Cm
First ionization potential: 5.99 eV

Bk
First ionization potential: 6.20 eV

Cf
First ionization potential: 6.28 eV

Es
First ionization potential: 6.37 eV

No
First ionization potential: 6.63 eV

Lr
First ionization potential: 4.96 eV